Computed values

Crystal  Symmetry  Case  observed  Theory  Remark  Result
HfZrNi  No. 69  -  -  DFT (r2SCAN)  -  reflectance (λ = 450 nm) 54 %; reflectance (λ = 550 nm) 59 %; reflectance (λ = 633 nm) 64 %; reflectance (λ = 650 nm) 65 %
CaZnOSe  P63mc  at 300 K  -  DFT (r2SCAN)  -  frequency below which phonons contribute 50% of κL 58 cm-1; frequency below which phonons contribute 90% of κL 192 cm-1
ordered Sn0.875Ge0.125O2  No. 71  -  -  DFT (r2SCAN)  -  Sn root mean square displacement (1D RMSD) at 298 K 0.054 angstrom; Ge root mean square displacement (1D RMSD) at 298 K 0.057 angstrom; O root mean square displacement (1D RMSD) at 298 K 0.073 angstrom
MgRu5Al6  Immm  -  -  DFT (r2SCAN)  -  4d-projected electron count per Ru site in the occupied bands 7.7; centroid of the occupied Ru 4d PDOS (EF = 0) -2.21 eV; 3p-projected electron count per Al site in the occupied bands 2.1; centroid of the occupied Al 3p PDOS (EF = 0) -3.82 eV
Sc8CP3Se4  No. 166  -  -  DFT (r2SCAN)  -  E_f -1.72 eV/atom
YScPt(10-10) surface  No. 189  film thickness 18.3 Å  -  rev-vdW-DF2  -  density of electronic states g(E) within roughly 0.2 eV on either side of the Fermi level 1.153 states/eV per atom
NASICON-type KSn2(PO4)3  -  T = 600 K  -  DFT (r2SCAN)  -  κL 1.1 W m-1 K-1; lattice contribution to thermal conductivity in the isotopically pure limit 1.1 W m-1 K-1; polycrystalline lattice thermal conductivity (100 nm grain size) 1.1 W m-1 K-1; lattice thermal diffusivity 0.41 mm²/s; ρc_v 2.70 MJ/(m³ K); heat-capacity-weighted mean anharmonic linewidth relative to frequency (%) 7.6
RbLi6BiO6  R-3m  -  -  DFT (r2SCAN)  -  E_f -1.83 eV/atom
P2S3  Pmn21  at 300 K  -  r²SCAN+rVV10  -  median heat-carrier speed in the most thermally conductive direction 2.5 km s⁻¹; median phonon lifetime (heat-carrying modes, κ_max direction) 5.2 ps
SnZr/a-Al2O3 interface  -  -  -  DFT (r2SCAN)  a learned potential made the glass  vacuum work function of the separated metal slab 3.92 eV; unrelaxed work of separation 0.979 J/m^2
CaMgMn4O10  No. 38  -  -  DFT (r2SCAN)  not the ground state  net spin moment 0.75 μB/atom
Ba(SCN)Cl  No. 11  T = 300 K  -  DFT (r2SCAN)  -  frequency below which phonons contribute 50% of κL 36 cm-1
VRu2Ir  No. 1  -  -  DFT (r2SCAN)  -  resistivity–mean free path product along the worst axis 13.9 ×10⁻¹⁶ Ω m²
galena (lead sulfide)  -  -  band gap = 0.42 eV (NaCl type, 300 K, direct)  hybrid DFT (HSE06)  -  calculated band-gap energy 0.80 eV
Mg2Ga2(CN2)5  No. 2  -  -  r²SCANh  -  calculated direct band gap 3.70 eV; mass per unit volume 3.05 g/cm³
CsRb2LiO2  Pnnm  -  -  r²SCAN+rVV10  -  volume per atom 23.3 A^3/atom
YTaN2  No. 62  point defect v_{Ta}^{×}, μ_Ta at the Ta-rich limit  -  DFT (r2SCAN)  -  unrelaxed defect formation energy 5.31 eV; ΔM_net 0.0 Bohr magnetons
C6H6IN  No. 145  -  -  hybrid DFT (HSE06)  -  calculated direct band gap 4.25 eV; calculated band gap including spin-orbit coupling 4.01 eV; calculated lowest direct energy gap with spin–orbit effects 4.22 eV
PbVO2(SeO3)F  Pbca  -  a = 8.147, b = 13.026, c = 9.812 Å (293 K, diffraction, on the paper's own axes)  DFT (PBEsol)  -  cell parameter a 8.156 angstrom; cell parameter along the b axis 12.877 angstrom; unit cell dimension c 9.797 angstrom
InGa3Te2S2  P3m1  +3.38% shear strain between [1-100] and [11-20]  -  rVV10  -  E_strain 2.081 meV per atom; τ 0.730 GPa
Ti2GaN MAX phase  -  -  -  rev-vdW-DF2  -  elastic tensor component C33 285 GPa; elastic tensor component C44 124 GPa; elastic tensor component C66 112 GPa
GaGeMoO6  No. 102  T = 600 K  -  r²SCAN+U  -  frequency below which phonons contribute 50% of κL 97 cm-1; frequency below which phonons contribute 90% of κL 248 cm-1
RbTl2Ga3F12  No. 166  -  -  DFT (r2SCAN)  -  minimum Ga–F interatomic distance 1.83 angstrom; minimum Tl–F interatomic distance 2.59 angstrom; minimum Rb–F interatomic distance 2.77 angstrom
Li3CuO2  No. 72  -  -  r²SCAN shifted to the HSE06 gap  -  n(0) 1.97; ε∞ 3.88; n at 589 nm 2.04; Δn(λ → ∞) 0.158; birefringence value (Δn) at λ = 589 nm 0.198; Abbe number 19
Ti2O3(SO4)  Cccm  -  -  r²SCAN+rVV10  -  E_f -2.55 eV/atom
MgZrPd2Ga2  P-3m1  -  -  DFT (r2SCAN)  -  reflectance dip wavelength 550 nm; reflectance at the dip 44 %
crystalline Zr3TiC4/a-HfO2 interface, with 7 O/nm² at the interface  -  -  -  r²SCAN with HSE06 band edges  a learned potential made the glass; doubtful  φBp 4.18 eV
ordered InSe0.25S0.75  No. 6  -  -  hybrid DFT (HSE06)  -  calculated direct band gap 2.25 eV
hexagonal nickel nitride  -  biaxially strained by +2.4% in the (10-10) plane  -  DFT (PBEsol)  without LO-TO splitting  highest Γ-point phonon frequency 636 cm-1
Ca12MgAg5  Immm  -  -  DFT (r2SCAN)  -  ⟨q_Bader⟩(Ca) 1.12 e; ⟨q_Bader⟩(Mg) -2.95 e; ⟨q_Bader⟩(Ag) -2.11 e
ordered ZnGe0.5Si0.5N2  No. 4  point defect C_{N}, 2a site (0.44, 0.87, 0.39), in equilibrium with the host's decomposition products  -  r²SCAN with HSE06 band edges  -  E_form (EF at midgap) 2.43 eV
BaSc2Sb2  No. 139  -  -  r²SCAN+rVV10  -  imaginary part of the dielectric constant due to interband transitions at 0.5 eV 9.6; imaginary part of the dielectric constant due to interband transitions at 0.75 eV 6.7; imaginary part of the dielectric constant due to interband transitions at 1 eV 3.7; imaginary part of the dielectric constant due to interband transitions at 1.25 eV 3.5; imaginary part of the dielectric constant due to interband transitions at 1.5 eV 5.0; imaginary part of the dielectric constant due to interband transitions at 2 eV 9.6